DFT results

Ba2Ag3Zn4Ga (P-4m2) by r2SCAN meta-GGA → principal component of the electric field gradient at the barium site -1.39 ×10²¹ V/m², η of the EFG at Ba 0.59, magnitude of CQ(Ba) 7.92 MHz, highest nuclear quadrupole resonance frequency of barium 4.18 MHz, principal component of the electric field gradient at the gallium site -3.16 ×10²¹ V/m², η of the EFG at Ga 0.00
AlBiLiO6Sc (R3) by r2SCAN meta-GGA → electron effective mass 0.48 mₑ
CaMg2Sb2 (P-3m1) by HSE06 with spin–orbit coupling → S_undoped(600 K) -165 μV K⁻¹, S_undoped(900 K) -166 μV K⁻¹
K2PtSe2 (Immm), +0.75% shear, axes [100] and [010] by GGA-PBEsol → minimum optical phonon frequency ω_min at the Γ point (imaginary modes negative) 63.71 cm^-1, ⟨ε∞⟩ 6.255, mean long-wavelength refractive index 2.501
Mn3RuIr12 (P4/mmm) by r2SCAN meta-GGA → Mn 3d PDOS at EF (states/eV/Mn atom) 0.51, Ru 4d PDOS at EF (states/eV/Ru atom) 0.78, Ir 5d PDOS at EF (states/eV/Ir atom) 0.79
PdSn3 contact to AlGaN2(10-10) by r2SCAN meta-GGA → areal energy density of the interface 1.49 J/m2
BiSb3Te6 (R-3m) by HSE06 hybrid DFT → calculated E_gap 0.57 eV [observed: BiSb3Te6 (alloy, R-3m): band gap 0.17 eV (FTIR absorption edge)]
Pt(111)/ZrSe2(0001) interface by r2SCAN+rVV10 → shortest distance across the interface 2.43 Å, interfacial dipole shift 0.552 eV
Au3GaSn (P21/m) by r2SCAN meta-GGA → ε″ (interband, 3 eV) 11, ε″ (interband, 5 eV) 4.8
CuF2LiNaO (P1) by r2SCAN meta-GGA → maximum on-site magnetic moment 0.63 μ_B
AlGaPdRu (F-43m) by HSE06 hybrid DFT → minimum optical phonon frequency ω_min at the Γ point (imaginary modes negative) 180.5 cm^-1
C10H8N2Se (P-1) by r2SCAN+rVV10 → ΔE_hull 255 meV per atom, cohesive energy Ec 5.07 eV/atom, density ρ 1.81 g cm⁻³